Crystal	Symmetry	Method	Remark	Result	expt.
ScZrPdZn	P4mm	DFT (r2SCAN)	-	optical reflectivity R at 450 nm 43 %; optical reflectivity R at 550 nm 52 %; optical reflectivity R at 633 nm 58 %; optical reflectivity R at 650 nm 58 %	-
ordered ZnTe0.125Se0.875	F-43m	DFT (r2SCAN)	-	energy above the convex hull 13 meV/atom; E_coh 2.79 eV atom⁻¹; theoretical density 5.33 g/cm³; formation energy E_f calculated with spin–orbit coupling (SOC) -0.799 eV atom⁻¹	-
Rb2TcO4	Pnma	DFT (r2SCAN)	-	net magnetization 0.14 μB per atom	-
KSnSb	P6_3mc	HSE06 with spin-orbit coupling	-	computed electronic band gap 0.56 eV	optical gap = 0.54 eV (from a Tauc plot for an indirect gap, at an unstated temperature, by diffuse reflectance)
potassium tetrafluorocuprate(II)	I4/mmm	hybrid DFT (HSE06)	-	magnitude of the largest Cu magnetic moment within atomic spheres 0.83 μ_B	-
In4PAsSb2	Pmm2	r2SCAN+D3(BJ)	doubtful: the gap is so narrow that the bands may be crossed or inverted	computed minimum direct energy gap 0.122 eV	-
Ba2Cu(PO4)2	C2/m	r2SCAN shifted to the HSE06 gap	-	direct absorption onset at α = 1 μm⁻¹ 4.21 eV; computed E_onset − E_g 0.05 eV; direct absorption onset at α = 10 μm⁻¹ 4.21 eV; coefficient of direct absorption for 589 nm light 0.00 per μm; η_max of an ideal 0.5 μm thick solar cell (direct transitions only) 0.0 %	-
In4Al3N7	R3m	DFT (PBEsol)	-	hole effective mass (harmonic mean over directions) 0.655 m_0	-